DFT-r2SCAN predicts that Ac2Au4ZnSi3 (P-4m2, tetragonal) has an Au–Si nearest-neighbor distance of 2.52 Å, an Au–Zn nearest-neighbor distance of 2.60 Å and an Ac–Si nearest-neighbor distance of 3.39 Å. DFT-r2SCAN predicts that SrBe4O5 (C2, monoclinic) has a density of 3.51 g/cm³ and an E_coh per atom of 6.08 eV atom⁻¹. DFT-r2SCAN predicts that Ag12GaAl6 (R-3, rhombohedral) has a reflectance (λ = 450 nm) of 68 %, a reflectance (λ = 550 nm) of 72 %, a reflectance (λ = 633 nm) of 74 % and a reflectance (λ = 650 nm) of 75 %. DFT-r2SCAN gives Ba2SrU3N8 (R3m, rhombohedral) a C11 of 192 GPa, a C12 of 106 GPa, a C13 of 30.2 GPa, a C33 of 97.0 GPa, a C44 of 21.8 GPa and a C14 of 13.3 GPa. When unstrained HgCdC4N4S4 (I-4) is measured, the band gap is 3.27 eV. TASK gives HgCdC4N4S4 (I-4, tetragonal) (+3% uniaxial strain along [100]) a calculated electronic band gap of 3.22 eV. DFT-r2SCAN predicts that Mg2Zn7 (R-3m, rhombohedral) has a Drude plasma energy ħΩ_p of 5.35 eV, a r.m.s. Fermi speed of 8.38 ×10⁵ m/s, a ρ0λ product of 15.6 ×10⁻¹⁶ Ω m², a lowest Drude plasma frequency of 4.94 eV, a maximum Drude plasma frequency of 5.54 eV and a product of bulk resistivity and mean free path (ρ0λ) along the optimal axis of 14.7 ×10⁻¹⁶ Ω m². r2SCAN+rVV10 gives In2H2Te2SO11 (C2/c) a mh* along b of 2.6 m_0, a hole effective mass along a direction 9° from [10−1] of 9.8 m_0 and a hole effective mass along a direction 6° from [101] of 17 m_0. DFT-r2SCAN predicts that MgH4C4O6 (I222, orthorhombic) has a static dielectric constant ε0 of 4.4. r2SCAN+rVV10 predicts that Ni3P2Se8 (P-3m1, trigonal) has a largest phonon frequency in the Brillouin zone of 545 1/cm, a highest longitudinal-optic mode frequency at the Brillouin zone centre of 545 1/cm, an average phonon frequency ⟨ω⟩ of 191 1/cm, an equivalent Debye temperature for the first phonon frequency moment of 367 K, a maximum phonon gap of 130 1/cm and a zero-point energy correction of 35.6 meV/atom. HSE06 + SOC predicts that n-type carriers in GeSeS (Pmm2, orthorhombic) has a (PF/τ)_max (300 K) of 6.7 ×10¹⁰ W/(m K² s), a (PF/τ)_max (600 K) of 24 ×10¹⁰ W/(m K² s) and a (PF/τ)_max (900 K) of 49 ×10¹⁰ W/(m K² s). DFT-r2SCAN gives PdRhO4 (P2_1/c, monoclinic) a Pugh's ductility index (B/G) of 2.15, a longitudinal speed of sound of 6.96 km/s, a S-wave velocity VS of 3.73 km/s, a Debye-averaged speed of sound of 4.17 km/s, a Debye temperature of 568 K and a lower limit of lattice thermal conductivity of 1.7 W/m·K. When LaB6 (Pm-3m) is measured, the bulk modulus is 164 GPa (CaB6 type). RPBE gives LaB6 (Pm-3m, cubic) a compression modulus of 167 GPa.